Formula & Symmetry & Case & Method & Result & experiment \\
\hline
BaNiO2 & Cmcm & - & r²SCAN+U & theoretical min. direct gap 1.72 eV & - \\
Cr1 Cs1 I4 K1 & P4_2/mmc, No. 131 & - & DFT-r2SCAN & heat of formation -1.23 eV per atom & - \\
potassium arsenite (KAsO2) & Pbcm, No. 57 & - & DFT-r2SCAN & mass density 3.37 g/cc; ΔE vs. competing phases -50 meV/atom; atomisation energy per atom 4.02 eV per atom & - \\
Ba2Mn3Sb2O2 & I4/mmm & - & DFT-r2SCAN & largest site-resolved magnetic moment 4.10 μ_B; magnetisation μ0M 0.00 T; magnitude of the spin polarisation of the Fermi-level density of states 0.0 %; energy of the lowest non-ferromagnetic order relative to the ferromagnetic state -239 meV per magnetic atom & ordered moment 3.617 μB (tetragonal layered 2322-type, single crystal, for Mn, 6 K, single-crystal neutron diffraction) \\
Ba2 Cl1 Cu1 O2 & R-3m, No. 166 & uniaxial strain ∥ [0001]: +1% & PET-MAD-S 1.6 (machine-learned potential) & E_strained − E_unstrained 0.378 meV/atom; uniaxial tensile stress (negative in compression) 0.481 GPa & - \\
rock-salt BaO & Fm-3m & at 6 GPa & DFT-PBEsol & compression modulus 105 GPa & BaO (Fm-3m) at ambient pressure: bulk modulus 74.06 GPa (298 K, isothermal) \\
AgCuIn2Te4 & I-4 & - & DFT-PBEsol & lattice constant a 6.306 Å; unit-cell parameter c 12.61 Å & - \\
C2 Ti1 V1 & P-4m2, No. 115 & - & DFT-PBEsol & lowest ω_opt(Γ) (< 0 if imaginary) 208.3 cm-1 & - \\
Mo1 W2 & Immm, No. 71 & - & PET-OMat-S (machine-learned potential) & heat of formation 0.37 eV per atom & - \\
Al2 In1 N4 Sc1 & R3m, No. 160 & - & DFT-PBEsol & heat of formation -1.07 eV per atom & - \\
S5 Sb4 Se1 & Cm, No. 8 & 2D sheet, 2L & PET-OMAD-S+D3(BJ) (machine-learned potential) & cleaving energy 0.60 J/m^2 & - \\
BeIn2Se4 & I-42m & - & DFT-r2SCAN & V/N 26.1 Å3/atom & - \\